First-principles data

BiAlS3 (space group P21/c) | r²SCAN+rVV10 | band gap pressure coefficient: -140 meV/GPa | calculated dE_g/d ln V: 3.64 eV | calculated direct band gap deformation potential ∂E_g,dir/∂ln V: 3.17 eV | bulk modulus (K): 26.1 GPa
Y2CrN4 (space group P21/m) | r2SCAN | band gap pressure coefficient: -5.2 meV/GPa | calculated dE_g/d ln V: 0.53 eV | calculated direct band gap deformation potential ∂E_g,dir/∂ln V: 0.21 eV | bulk modulus (K): 102 GPa
C32H36FeN4 (space group No. 2) | r²SCAN+rVV10 | band gap pressure coefficient: -53.7 meV/GPa | calculated dE_g/d ln V: 0.68 eV | calculated direct band gap deformation potential ∂E_g,dir/∂ln V: 0.58 eV | bulk modulus (K): 12.7 GPa
Sc2O2(SeO3) (space group No. 14) | r2SCAN | band gap pressure coefficient: 16.0 meV/GPa | calculated dE_g/d ln V: -1.46 eV | calculated direct band gap deformation potential ∂E_g,dir/∂ln V: -1.46 eV | bulk modulus (K): 91.1 GPa
AgCuSe (space group Cm) | r²SCAN+rVV10 | band gap pressure coefficient: -5.3 meV/GPa | calculated dE_g/d ln V: 0.22 eV | bulk modulus (K): 40.6 GPa
Sr2FeCrAsO3 (space group No. 129) | r2SCAN | band gap pressure coefficient: -7.7 meV/GPa | calculated dE_g/d ln V: 0.73 eV | calculated direct band gap deformation potential ∂E_g,dir/∂ln V: 2.07 eV | fractional change in magnetic moment per fractional change in volume: 0.38 | bulk modulus (K): 93.7 GPa
GaSiAsS (space group No. 156) | r²SCAN+rVV10 | band gap pressure coefficient: -326 meV/GPa | calculated dE_g/d ln V: 8.21 eV | bulk modulus (K): 25.2 GPa
C11H8CdClN3S (space group No. 2) | r²SCAN+rVV10 | band gap pressure coefficient: 16.4 meV/GPa | calculated dE_g/d ln V: -0.24 eV | calculated direct band gap deformation potential ∂E_g,dir/∂ln V: 0.31 eV | bulk modulus (K): 14.3 GPa
Sr2YNi2AlO7 (space group Ima2) | r²SCAN+U | band gap pressure coefficient: -31.4 meV/GPa | calculated dE_g/d ln V: 3.74 eV | calculated direct band gap deformation potential ∂E_g,dir/∂ln V: 2.64 eV | fractional change in magnetic moment per fractional change in volume: 0.19 | bulk modulus (K): 119 GPa
ZnGa2Se2S2 (space group No. 5) | r2SCAN | band gap pressure coefficient: 75.6 meV/GPa | calculated dE_g/d ln V: -3.62 eV | calculated direct band gap deformation potential ∂E_g,dir/∂ln V: -3.62 eV | bulk modulus (K): 47.8 GPa
NiGeF6 (space group P-31c) | r²SCAN+U | band gap pressure coefficient: 33.1 meV/GPa | calculated dE_g/d ln V: -1.97 eV | calculated direct band gap deformation potential ∂E_g,dir/∂ln V: -1.76 eV | fractional change in magnetic moment per fractional change in volume: -0.03 | bulk modulus (K): 59.4 GPa
Tl3VF6 (space group R-3m) | r²SCAN+U | band gap pressure coefficient: -8.6 meV/GPa | calculated dE_g/d ln V: 0.24 eV | calculated direct band gap deformation potential ∂E_g,dir/∂ln V: 0.10 eV | fractional change in magnetic moment per fractional change in volume: 0.01 | bulk modulus (K): 28.1 GPa
Rb4Ge(P2S6)2 (space group C2/c) | r²SCAN+rVV10 | band gap pressure coefficient: -102 meV/GPa | calculated dE_g/d ln V: 1.44 eV | calculated direct band gap deformation potential ∂E_g,dir/∂ln V: 1.59 eV | bulk modulus (K): 14.2 GPa
MnIn2SeS3 (space group No. 1) | r²SCAN+rVV10 | band gap pressure coefficient: 10.8 meV/GPa | calculated dE_g/d ln V: -0.38 eV | calculated direct band gap deformation potential ∂E_g,dir/∂ln V: -0.38 eV | fractional change in magnetic moment per fractional change in volume: 0.04 | bulk modulus (K): 35.3 GPa
scheelite-type NaBiW2O8 (space group No. 82) | r2SCAN | band gap pressure coefficient: -37.2 meV/GPa | calculated dE_g/d ln V: 2.95 eV | bulk modulus (K): 79.3 GPa
C12H24B2F8GdNa5O21 (space group No. 155) | r²SCAN+rVV10 | band gap pressure coefficient: 70.1 meV/GPa | calculated dE_g/d ln V: -1.55 eV | calculated direct band gap deformation potential ∂E_g,dir/∂ln V: -1.55 eV | fractional change in magnetic moment per fractional change in volume: 0.00 | bulk modulus (K): 22.2 GPa
BaRe2O8·H2O (space group P-1) | r2SCAN | band gap pressure coefficient: -73.9 meV/GPa | calculated dE_g/d ln V: 1.81 eV | bulk modulus (K): 24.5 GPa
BiCuS3 (space group Pnma) | r2SCAN | band gap pressure coefficient: -29.7 meV/GPa | calculated dE_g/d ln V: 1.16 eV | calculated direct band gap deformation potential ∂E_g,dir/∂ln V: -0.22 eV | bulk modulus (K): 39.0 GPa
C8H6Cl2O2 (space group No. 2) | r²SCAN+rVV10 | band gap pressure coefficient: -101 meV/GPa | calculated dE_g/d ln V: 1.30 eV | calculated direct band gap deformation potential ∂E_g,dir/∂ln V: 1.00 eV | bulk modulus (K): 12.9 GPa
geikielite (MgTiO3) (space group R-3) | r2SCAN | band gap pressure coefficient: 10.4 meV/GPa | calculated dE_g/d ln V: -1.83 eV | calculated direct band gap deformation potential ∂E_g,dir/∂ln V: -1.93 eV | bulk modulus (K): 177 GPa [experiment: bulk modulus = 161 GPa (single crystal, high-pressure single-crystal X-ray diffraction)]
Ba2Fe2As4O11 (space group No. 140) | r²SCAN+U | band gap pressure coefficient: 35.8 meV/GPa | calculated dE_g/d ln V: -2.10 eV | calculated direct band gap deformation potential ∂E_g,dir/∂ln V: -2.01 eV | fractional change in magnetic moment per fractional change in volume: 0.05 | bulk modulus (K): 58.6 GPa
ordered Rb1.5Na0.5BeF4 (space group No. 164) | r2SCAN | band gap pressure coefficient: 163 meV/GPa | calculated dE_g/d ln V: -6.08 eV | calculated direct band gap deformation potential ∂E_g,dir/∂ln V: -6.05 eV | bulk modulus (K): 37.2 GPa
Mg3TcH7 (space group No. 194) | r2SCAN | band gap pressure coefficient: 13.8 meV/GPa | calculated dE_g/d ln V: -0.89 eV | calculated direct band gap deformation potential ∂E_g,dir/∂ln V: -0.94 eV | bulk modulus (K): 64.6 GPa
Co2O3F (space group No. 64) | r²SCAN+U | band gap pressure coefficient: -9.8 meV/GPa | calculated dE_g/d ln V: 1.87 eV | calculated direct band gap deformation potential ∂E_g,dir/∂ln V: 4.43 eV | fractional change in magnetic moment per fractional change in volume: 0.37 | bulk modulus (K): 191 GPa